First-principles data

compound, symmetry, system, theory, remark, result, experiment
AgAl4, No. 87, on the lattice of CuAl4, PBE+D2, -, electronic density of states near the Fermi level (within about 0.2 eV) 0.337 states/eV per atom, -
TiTaW6, No. 47, "+1.6% biaxial strain in the (001) plane, other dimensions held", r2SCAN meta-GGA, -, electronic density of states near the Fermi level (within about 0.2 eV) 0.547 states/eV per atom; total energy per atom referenced to zero strain 15.44 meV atom⁻¹; mean in-plane normal stress in the tension-positive convention 9.560 GPa, -
VAlN2, No. 115, -, DFT-LDA, -, electronic density of states near the Fermi level (within about 0.2 eV) 0.771 states/eV per atom; mean Fermi velocity ⟨v_F⟩ 2.070 10⁵ m/s; electron spin polarization in an energy window around E_F 38.46 %; maximum spin magnetic moment on a single atom 0.895 μ_B, -
rhombohedral Sb, -, -2.25% biaxial strain in the (10-10) plane, r2SCAN meta-GGA, "doubtful: the k-mesh, or the interpolation on it, may be too coarse", electronic density of states near the Fermi level (within about 0.2 eV) 0.070 states/eV per atom, -
ScBN2, No. 12, +1.2% biaxial strain in the (001) plane, GGA-PBE, -, electronic density of states near the Fermi level (within about 0.2 eV) 0.104 states/eV per atom; total energy per atom referenced to zero strain 4.030 meV atom⁻¹; mean in-plane normal stress in the tension-positive convention 5.940 GPa, -
Hf2VN3, No. 164, -, rev-vdW-DF2, doubtful, electronic density of states near the Fermi level (within about 0.2 eV) 0.470 states/eV per atom, -
LiAu2Al, No. 225, -, GGA-PBEsol, -, electronic density of states near the Fermi level (within about 0.2 eV) 0.247 states/eV per atom; mean Fermi velocity ⟨v_F⟩ 12.95 10⁵ m/s; Voigt–Reuss–Hill shear modulus 38.80 GPa; Young's modulus (Voigt–Reuss–Hill average) 104.6 GPa; elastic stiffness constant C11 137.4 GPa; elastic stiffness constant C12 103.1 GPa, -
ordered Sn0.5Ge0.5, No. 216, -1.6% biaxial strain in the (001) plane, GGA-PBE, -, electronic density of states near the Fermi level (within about 0.2 eV) 0.051 states/eV per atom; total energy per atom referenced to zero strain 3.851 meV atom⁻¹; mean in-plane normal stress in the tension-positive convention -1.311 GPa, -
MoVC, No. 156, -, r2SCAN meta-GGA, -, electronic density of states near the Fermi level (within about 0.2 eV) 0.471 states/eV per atom; mean Fermi velocity ⟨v_F⟩ 4.852 10⁵ m/s; Voigt–Reuss–Hill shear modulus 155.2 GPa; Young's modulus (Voigt–Reuss–Hill average) 388.4 GPa; elastic stiffness constant C11 512.2 GPa; elastic stiffness constant C12 120.3 GPa, -
AlB2-type ScB2, No. 191, +1.5% shear strain between [11-20] and [1-100], WC, -, electronic density of states near the Fermi level (within about 0.2 eV) 0.307 states/eV per atom; mean Fermi velocity ⟨v_F⟩ 6.027 10⁵ m/s, -
RuNbN2, No. 164, -, GGA-PBE, -, electronic density of states near the Fermi level (within about 0.2 eV) 0.581 states/eV per atom, -
NiB, No. 63, "+3% biaxial strain in the (001) plane, other dimensions held", LDA (VWN), -, electronic density of states near the Fermi level (within about 0.2 eV) 0.315 states/eV per atom; mean Fermi velocity ⟨v_F⟩ 4.263 10⁵ m/s, -
WMoGe2Si2, No. 123, -, PBE+SOC, -, electronic density of states near the Fermi level (within about 0.2 eV) 0.141 states/eV per atom, -
PtAgCu2, No. 119, -, GGA-PBE, -, electronic density of states near the Fermi level (within about 0.2 eV) 0.346 states/eV per atom; mean Fermi velocity ⟨v_F⟩ 7.542 10⁵ m/s, -
WRuN, No. 129, on the lattice of TaRuN, GGA-PBEsol, -, electronic density of states near the Fermi level (within about 0.2 eV) 0.789 states/eV per atom, -
HfBr2, No. 225, -, GGA-PBEsol, -, electronic density of states near the Fermi level (within about 0.2 eV) 1.506 states/eV per atom; free-carrier plasma energy averaged over all directions 3.145 eV; direction-averaged resistivity scaling figure of merit (ρ_0λ) 11.59 10⁻¹⁶ Ω m², -
hcp Mg, -, -, r2SCAN meta-GGA, -, "electronic density of states near the Fermi level (within about 0.2 eV) 0.388 states/eV per atom; free-carrier plasma energy averaged over all directions 7.388 eV; unscreened plasma energy in the basal plane 7.175 eV; ħω_p,c 7.797 eV; direction-averaged resistivity scaling figure of merit (ρ_0λ) 10.49 10⁻¹⁶ Ω m²; resistivity–mean free path product in the basal plane 10.92 10⁻¹⁶ Ω m²", -
fluorite-type TiH2, -, -, GGA-PBE, -, electronic density of states near the Fermi level (within about 0.2 eV) 0.582 states/eV per atom; mean Fermi velocity ⟨v_F⟩ 1.897 10⁵ m/s, -
Mn2B, No. 140, -, DFT-LDA, -, electronic density of states near the Fermi level (within about 0.2 eV) 0.765 states/eV per atom, -
full-Heusler LiIrGa2, -, at 12 GPa, DFT-LDA, -, electronic density of states near the Fermi level (within about 0.2 eV) 0.340 states/eV per atom; mean Fermi velocity ⟨v_F⟩ 8.800 10⁵ m/s, -
TiTa2Al, P4/mmm, -, r2SCAN meta-GGA, -, "electronic density of states near the Fermi level (within about 0.2 eV) 1.084 states/eV per atom; mean Fermi velocity ⟨v_F⟩ 2.983 10⁵ m/s; free-carrier plasma energy averaged over all directions 4.541 eV; unscreened plasma energy in the basal plane 4.184 eV; ħω_p,c 5.182 eV; direction-averaged resistivity scaling figure of merit (ρ_0λ) 8.557 10⁻¹⁶ Ω m²", -
Rb, Im-3m, at 4 GPa, GGA-PBEsol, -, electronic density of states near the Fermi level (within about 0.2 eV) 0.935 states/eV per atom; mean Fermi velocity ⟨v_F⟩ 5.694 10⁵ m/s; Voigt–Reuss–Hill shear modulus 2.53 GPa; Young's modulus (Voigt–Reuss–Hill average) 7.16 GPa; elastic stiffness constant C11 15.46 GPa; elastic stiffness constant C12 13.32 GPa, "Rb (Im-3m) at ambient pressure: C11 3.42 GPa (6 K); Rb (bcc, Im-3m) at ambient pressure: shear modulus 0.91 GPa (298 K, annealed), Young's modulus 2.35 GPa (298 K), C12 2.44 GPa"
ordered Nb0.5Ta0.5Mo, No. 225, -, RPBE, -, electronic density of states near the Fermi level (within about 0.2 eV) 0.590 states/eV per atom; mean Fermi velocity ⟨v_F⟩ 7.975 10⁵ m/s, -
WC-type MoP, -, -, r2SCAN meta-GGA, -, "electronic density of states near the Fermi level (within about 0.2 eV) 0.373 states/eV per atom; mean Fermi velocity ⟨v_F⟩ 6.400 10⁵ m/s; free-carrier plasma energy averaged over all directions 5.492 eV; unscreened plasma energy in the basal plane 5.174 eV; ħω_p,c 6.077 eV; direction-averaged resistivity scaling figure of merit (ρ_0λ) 11.42 10⁻¹⁶ Ω m²", -
ScAgSn, No. 216, -, r2SCAN meta-GGA, -, electronic density of states near the Fermi level (within about 0.2 eV) 0.121 states/eV per atom, -
Li3Ga2, No. 166, -, GGA-PBEsol, -, "electronic density of states near the Fermi level (within about 0.2 eV) 0.185 states/eV per atom; free-carrier plasma energy averaged over all directions 5.658 eV; unscreened plasma energy in the basal plane 5.867 eV; ħω_p,c 5.215 eV; direction-averaged resistivity scaling figure of merit (ρ_0λ) 15.26 10⁻¹⁶ Ω m²; resistivity–mean free path product in the basal plane 14.18 10⁻¹⁶ Ω m²", -
hcp Zn, P63/mmc, at 8 GPa, r2SCAN meta-GGA, -, electronic density of states near the Fermi level (within about 0.2 eV) 0.175 states/eV per atom, -
ordered Sn0.5Ge0.5Te, No. 129, -, r2SCAN meta-GGA, doubtful, electronic density of states near the Fermi level (within about 0.2 eV) 0.395 states/eV per atom, -
L12 ScGa3, No. 221, -, WC, -, electronic density of states near the Fermi level (within about 0.2 eV) 0.427 states/eV per atom, -
LiScAuSn, F-43m, -, DFT-LDA, -, electronic density of states near the Fermi level (within about 0.2 eV) 0.567 states/eV per atom; mean Fermi velocity ⟨v_F⟩ 3.940 10⁵ m/s, -
half-Heusler NiMnSb(110) surface, No. 216, 8.2 Å film, DFT-LDA, -, electronic density of states near the Fermi level (within about 0.2 eV) 0.404 states/eV per atom; maximum spin magnetic moment on a single atom 3.972 μ_B, -
HfNb2CN2, P-3m1, -, WC, -, electronic density of states near the Fermi level (within about 0.2 eV) 0.379 states/eV per atom, -